[SevenNet-0 (machine-learned potential)] rhombohedral SnMnTl4F12 (space group R-3m, #166), under an applied pressure of 6 GPa: volume = 15.1 Å³/atom
[DFT-r2SCAN] L10 martensite GaFeNi2: states at the Fermi level = 1.09 per eV per atom
[r²SCAN+rVV10] monoclinic C7H8N4S (space group P21, #4): mean Bader charge (C) = 0.47 e, mean Bader charge (H) = 0.12 e, mean Bader charge (N) = -1.06 e, mean Bader charge (S) = 0.00 e
[DFT-r2SCAN] monoclinic Sc4CN (space group P2/m, #10): wavelength (dip in reflectance) = 580 nm, reflectance (dip in reflectance) = 24 %
[DFT-r2SCAN] tetragonal AuLaO (space group P4/nmm, #129): electron Frohlich coupling = 0.702, electron polaron binding = 23 meV, hole Frohlich coupling = 0.874, hole polaron binding = 26 meV, hole polaron mass = 0.80 m_e
[r²SCAN + spin-orbit coupling] tetragonal Fe5SiB2 (space group I4/mcm, #140): magnetic anisotropy constant = -0.64 MJ/m³, magnetic anisotropy energy = -0.063 meV per magnetic atom, spin magnetisation = 1.67 T; vs lab value: magnetic anisotropy constant = 0.3 MJ/m³ (roughly, at 300 K, from magnetisation measurements), saturation moment per atom = 1.133 μB (tetragonal Cr5B3 type, ceramic, 5 K, SQUID magnetometry)
[SevenNet-0 (machine-learned potential)] tetragonal Al4Ta2Zr (space group I4/mmm, #139): shear modulus (Hill average) = 21.96 GPa, Young's modulus (Hill average) = 62.36 GPa, elastic constant C11 = 181.3 GPa, elastic constant C12 = 126.0 GPa, elastic constant C13 = 101.5 GPa, elastic constant C33 = 157.9 GPa
[r²SCAN + spin-orbit coupling] Mg2TaN3 (space group C2/c), electrons: Seebeck coefficient at 300 K (doping 1e+18 per cm³) = -510 μV/K, Seebeck coefficient at 300 K (doping 1e+19 per cm³) = -314 μV/K, Seebeck coefficient at 300 K (doping 1e+20 per cm³) = -136 μV/K, Seebeck coefficient at 300 K (doping 1e+21 per cm³) = -37 μV/K
[DFT-r2SCAN] EuY2F8 (space group Cm): volume = 13.3 Å³/atom
[DFT-r2SCAN] monoclinic Li2AlO4B (space group P21/c, #14), 300 K: lattice thermal conductivity within one 100 nm grain (a) = 3.9 W/(m K), lattice thermal conductivity within one 100 nm grain (b) = 6.4 W/(m K), lattice thermal conductivity within one 100 nm grain (c) = 4.7 W/(m K)
[r²SCAN+rVV10] orthorhombic HfZnBa2S5 (space group Cmc21, #36): band centre from the valence band top (filled shells, S 3p) = -1.97 eV
[DFT-r2SCAN] VIrGe (space group P-6m2): volume = 14.4 Å³/atom